Calculated properties

BiPt<sub>3</sub>O<sub>8</sub> (P6<sub>3</sub>mc, #186) was studied in r2SCAN, where its free-carrier plasma frequency equals 1.60 eV, its rms electron group velocity at E<sub>F</sub> equals 2.57 ×10⁵ m/s, its interconnect figure of merit ρλ equals 58.2 ×10⁻¹⁶ Ω m², its minimum plasma energy ħω_p equals 0.55 eV, its maximum plasma energy ħω_p equals 2.67 eV and its resistivity–mean free path product along the best axis equals 22.3 ×10⁻¹⁶ Ω m².
Interstitial H in SiN2 (Pa-3) was studied in HSE06, where its E(+/−) - E<sub>VBM</sub> equals 2.55 eV and its E<sub>CBM</sub> - E(+/−) equals 4.18 eV.
Within DD-RSH-CAM, Al on Zr's site in HfZrO4 (Cmmm) is found to have an E<sub>ZPL</sub> (electron capture, initial charge 0) of 4.65 eV, a reorganisation energy λ for electron capture by a centre of charge 0 of 1.74 eV, a mean energy of the phonons coupled to electron capture by a center of charge 0 of 51 meV, a lower-bound Huang-Rhys factor for capture of an electron by the defect with charge 0 of 33.8, a classical barrier height E<sub>b</sub> for radiationless electron capture at defect charge 0 of 1.22 eV and a photoluminescence peak energy for radiative recombination of a conduction-band electron with the defect in charge state 0 of 2.91 eV.
NaU<sub>2</sub>O<sub>2</sub>Br<sub>6</sub> (Immm, #71) was studied in r²SCAN+rVV10, where its formation enthalpy equals -2.11 eV/atom.
In experiments on LaRhIn5 (P4/mmm), the Debye temperature is 245 K (calorimetric, specific heat). Within r2SCAN, LaRhIn<sub>5</sub> (P4/mmm, #123) (remark: metallic, and in good metals electrons carry most of the heat) is found to have a Wiedemann–Franz estimate of κ<sub>e</sub> at room temperature of 52 W/m·K, a B/G of 1.76, a P-wave velocity V<sub>P</sub> of 4.00 km s⁻¹, a sound velocity v<sub>T</sub> (shear mode) of 2.27 km s⁻¹, an average speed of sound of 2.53 km s⁻¹, a Debye temperature θ<sub>D</sub> of 260 K and a minimum lattice thermal conductivity κ<sub>min</sub> of 0.57 W/m·K.
a BaSnO<sub>3</sub>(110) (Pm-3m)/BaTiF<sub>6</sub>(01-12) (R-3m) junction was studied in r²SCAN+rVV10, where its work of separation (WoS) equals 1.59 J m⁻², its closest atomic contact across the interface equals 1.74 Å and its interface dipole barrier equals 0.78 eV.
C<sub>32</sub>H<sub>20</sub>Br<sub>4</sub>N<sub>6</sub>NiS<sub>4</sub> (P-1, #2) was studied in r²SCAN+rVV10, where its average Bader volume per Ni atom equals 13.8 Å3, its average Bader volume per C atom equals 10.2 Å3, its average Bader volume per N atom equals 18.3 Å3, its average Bader volume per H atom equals 5.9 Å3, its average Bader volume per S atom equals 25.9 Å3 and its average Bader volume per Br atom equals 35.2 Å3.
ZnBe<sub>3</sub>Te<sub>4</sub> (I-42m, #121) (temperature: 300, mass of: Zn, mass: 9.0) was studied in Boltzmann equation in the hybrid HSE06, with Zn's mass set to 9, where its proportion of lattice thermal conductivity due to interband phonon tunnelling at room temperature (Boltzmann transport, HSE06, modified mass for one element) equals 0.31 %, its four-phonon scattering fraction for heat-carrying phonons at room temperature (BTE, HSE06, one element's mass changed) equals 9.5 %, its Λ<sub>50</sub>% of κ<sub>L</sub> accumulation (300 K, BTE, HSE06, one element's mass changed) equals 140.3 nm, its κ<sub>lat</sub>(300 K) along the a axis from the BTE with HSE06 force constants and mass substitution on one element equals 42.32 W/m·K, its b-axis lattice thermal conductivity κ<sub>lat</sub> at room temperature with mass substitution on one element (HSE06, phonon BTE) equals 42.32 W/m·K and its lattice thermal conductivity along the c axis at room temperature (BTE, HSE06) with the atomic mass of one element altered equals 39.37 W/m·K.
Within rev-vdW-DF2, K<sub>2</sub>HfCl<sub>2</sub>I<sub>4</sub> (C2/m, #12) is found to have a calculated minimum direct band gap of 2.096 eV.
Within r2SCAN, Zr3Pt3ZnAl2 (Amm2) is found to have an ε<sub>1</sub> at 633 nm of 4.5 and a dielectric loss factor ε″ at 633 nm wavelength of 32.
TiW<sub>3</sub> (Fm-3m, #225) (at T = 600 K) was studied in r2SCAN, where its median mean free path of heat carriers equals 92 nm, its median group velocity of heat-carrying phonons equals 2.6 km s⁻¹ and its median relaxation time τ of the heat carriers equals 35 ps.
Within HSE06+D3(BJ), a neutral Br vacancy (site 2 of 2) in Ga2PbBr6 (R3) (36-atom cell) (remark: doubtful) is found to have a calculated max. energy gap near E<sub>F</sub> of 1.293 eV.
Within r2SCAN, InMoO<sub>3</sub> (P-1, #2) is found to have a volume per atom of 12.5 A^3/atom.
In the lab, unstrained ZnSe (zinc blende, F-43m) shows a highest zone-centre phonon of 205 cm⁻¹ (powder, 300 K, Raman scattering). Within Stillinger-Weber (force field), ZnSe (R3m, #160) (+2% equibiaxial strain in (0001)) (remark: without LO-TO splitting) is found to have a highest phonon wavenumber at q = 0 (without LO–TO splitting) of 331 cm^-1.
Cu2RhCo4Ni (P4/mmm) was studied in r2SCAN, where its volume per atom equals 11.5 A^3/atom.
Ba<sub>8</sub>AgGa<sub>2</sub> (C2/m, #12) was studied in r2SCAN, where its modulus of rigidity equals 8.2 GPa, its E equals 20.6 GPa, its Poisson's ratio ν equals 0.25, its theoretical density equals 4.56 g/cm3, its B equals 13.5 GPa and its universal anisotropy factor A<sub>U</sub> equals 0.59.
Within PBEsol, ScPdCdZn (F-43m, #216) is found to have a formation enthalpy of -0.46 eV/atom.
Within r²SCAN+rVV10, C<sub>10</sub>H<sub>12</sub>CdN<sub>2</sub>O<sub>8</sub>S<sub>2</sub> (P2<sub>1</sub>/c, #14) is found to have a per-atom electron population of the occupied N(2p) states of 3.7, a normalized first moment of the occupied N 2p projected density of states about the VBM of -3.79 eV, a per-atom electron population of the occupied H(1s) states of 0.6, a normalized first moment of the occupied H 1s projected density of states about the VBM of -5.64 eV, a per-atom electron population of the occupied Cd(4d) states of 10 and a normalized first moment of the occupied Cd 4d projected density of states about the VBM of -5.72 eV.
Within r²SCAN+rVV10, GaCrSe<sub>3</sub> (P2<sub>1</sub>/m, #11) is found to have an E<sub>hull</sub> of 57 meV per atom, an atomization energy per atom of 3.70 eV/atom and a theoretical density of 5.08 g/cm3.
Within r2SCAN, Y<sub>6</sub>Ag<sub>16</sub>Al<sub>7</sub> (Fm-3m, #225) is found to have a reflectivity at 450 nm of 51 %, a reflectivity at 550 nm of 54 %, a reflectivity at 633 nm of 65 % and a reflectivity at 650 nm of 67 %.
Experiment gives PbHfO3 (perovskite, Pbam) a band gap of 3.4 eV (optical measurement). cubic perovskite PbHfO<sub>3</sub> was studied in GW (G0W0 from r²SCAN), where its calculated bandgap equals 3.01 eV.
RbBaMn<sub>4</sub>As<sub>4</sub> (P4/mmm, #123) was studied in r2SCAN, where its largest atomic magnetic moment equals 3.86 Bohr magnetons, its saturation magnetic polarisation J<sub>s</sub> equals 0.00 T, its spin polarization ratio at the Fermi energy (absolute value) equals 0.00 % and its energy of the lowest non-ferromagnetic order relative to the ferromagnetic state equals -304 meV per magnetic atom.
Within r2SCAN, the (101) surface of SrNiSi3 (I4mm) (ending in half a plane of Sr over Si and Ni) is found to have an E<sub>vac</sub> − E<sub>F</sub> of 2.48 eV.
Within r2SCAN, Rb<sub>2</sub>TcF<sub>6</sub> (P-3m1, #164) (at T = 300 K) is found to have a phonon frequency below which 50% of the heat is carried for a grain size of 100 nm of 53 cm^-1 and a phonon frequency below which 90% of the heat is carried for a grain size of 100 nm of 232 cm^-1.
Gd<sub>3</sub>Pt<sub>2</sub>In<sub>3</sub> (P-62m, #189) was studied in PBEsol, where its formation enthalpy equals -0.88 eV/atom.
CaYS2 (P4/mmm) was studied in LDA (remark: without LO-TO splitting), where its highest phonon wavenumber at q = 0 (without LO–TO splitting) equals 319 cm^-1.
ZrFeRhGa (F-43m, #216) ((001) biaxial strain, ε<sub>∥</sub> = +1.5%, ε<sub>⊥</sub> = 0) was studied in HSE06, where its lowest zone-center optical phonon frequency (negative if imaginary) equals 179.2 cm^-1.
Experimentally, CaZrO3 (orthorhombic perovskite, Pnma) has a refractive index of 2.06 (at 589 nm, greatest principal value). Within r2SCAN, CaZrO3 (R-3) is found to have an electronic contribution to the dielectric constant of 3.82, a phonon contribution to the static permittivity of 10.4, a refr. index of 1.95, a double refraction of 0.130, a below-bandgap Fresnel reflectance of 0.104 and an optical polarizability of 7.90 Å³ per formula unit.
monoclinic Ho2CuB4O10 (P21/c, monoclinic) was studied in r2SCAN, where its average on-site force constant of Ho equals 260 N/m, its average on-site force constant of Cu equals 226 N/m, its average on-site force constant of B equals 472 N/m and its average on-site force constant of O equals 345 N/m.
Within r2SCAN, YPd<sub>6</sub>Ge (P4/mmm, #123) is found to have a per-atom electron population of the occupied Ge(4p) states of 2.4 and an occupied Ge 4p band center relative to the Fermi level of -4.55 eV.
amorphous Hf61La39 oxynitride with 39% N was studied in r²SCAN+rVV10 (remark: a learned potential made the glass), where its 300 K min. thermal conductivity (Cahill-Pohl) equals 0.76 W/m·K, its Cahill–Pohl κ<sub>min</sub>(T → ∞) equals 0.82 W/m·K, its longitudinal wave velocity equals 4.37 km s⁻¹ and its shear sound velocity equals 2.26 km s⁻¹.
Within MACE-MPA-0 (machine-learned potential), WSi<sub>3</sub>C<sub>4</sub> (Amm2, #38) (-4.5% equibiaxial strain in (001)) is found to have a lowest zone-center optical phonon frequency (negative if imaginary) of 134.4 cm^-1.